DFT results

Sr12P5N2 [C2/m] by r²SCAN+rVV10 → bulk modulus 39 GPa
Hf3Rh2Cu [P4/mmm], in the unit cell of Hf3Co2Cu by MS-PBEl → density of states within about 0.2 eV of the Fermi level 0.755 states/eV per atom
gamma-CuCl by r²SCAN+rVV10 → energy of formation -0.58 eV/atom; vs experimental value: formation enthalpy -134.7 kJ/mol (zincblende, 298 K)
Gd2NpN4 [Pbam] by DFT (r2SCAN) → energy of formation -1.66 eV/atom
VW2B4 [Immm], (112) surface by DFT (r2SCAN) → surface energy 2.29 J/m2
C18H17BrN2O2 [P21] by r²SCAN+rVV10 shifted to the HSE06 gap → refractive index at 589 nm (at 17° from a) 1.73, refractive index at 589 nm (at 12° from c) 1.89, refractive index at 589 nm (along b) 1.96
Li2Ti2RhIrGa2 [P-4m2] by DFT (r2SCAN) → magnetisation 0.17 T, spin polarisation at Fermi level -30 %
RbLi2PaBr8 [C2/m] by r²SCAN+rVV10 shifted to the HSE06 gap → refractive index at long wavelengths 1.75, electronic permittivity 3.07, refractive index at 589 nm 1.82, birefringence at long wavelengths 0.046, birefringence at 589 nm 0.072, onset of direct absorption at 1 per μm 2.84 eV
TiCoAs [Pnma], (001) surface, outermost layer Co, subsurface As by DFT (r2SCAN) → work function 4.26 eV
wurtzite InP [P63mc] by QSGW with the vertex → least direct gap by QSGW with the vertex 1.44 eV, band gap by QSGW with the vertex 1.44 eV; vs experimental value: InP (P63mc): band gap 1.42 eV (nanostructure, 300 K, photoluminescence)
BaPd2InSn [P4/nmm] by DFT (r2SCAN) → unscreened plasma energy of free electrons 4.40 eV, least unscreened plasma energy over polarisations 2.45 eV, lowest plasmon 10.37 eV, plasmonic quality −ε1/ε2 at 633 nm 1.2, sunlight absorbed by an opaque piece 33 %, daylight through a 10 nm film 47 %
wurtzite BP by TPSS → calculated widest gap near the Fermi level 1.114 eV, calculated gap between filled and empty levels 1.114 eV; vs experimental value: BP (phase not stated): band gap 2.1 eV (indirect, approximate)
3R-MoSe2, +1% [1-100] uniaxial strain by GFN1-xTB (tight binding) → lowest optical phonon at the zone centre (negative if imaginary) 129.3 cm⁻¹
MgHf2O5 [Cmcm], electrons by r²SCAN with spin–orbit coupling → highest power factor over relaxation time (300 K) 9.0 ×10¹⁰ W/(m K² s), highest power factor over relaxation time (600 K) 20 ×10¹⁰ W/(m K² s), highest power factor over relaxation time (900 K) 28 ×10¹⁰ W/(m K² s)
C12H8Cl2MnN4 [P21/c] by r²SCAN+rVV10 and HSE06 → electronic permittivity 2.89, ionic permittivity 1.43, refractive index 1.70, birefringence 0.292, reflectance below the gap 0.067, electronic polarisability 28.7 Å³ per formula unit
LiTbO2 [Pnma], holes in the valence band by hybrid DFT (HSE06) → highest power factor over relaxation time (300 K) 32 ×10¹⁰ W/(m K² s), highest power factor over relaxation time (600 K) 42 ×10¹⁰ W/(m K² s), highest power factor over relaxation time (900 K) 43 ×10¹⁰ W/(m K² s)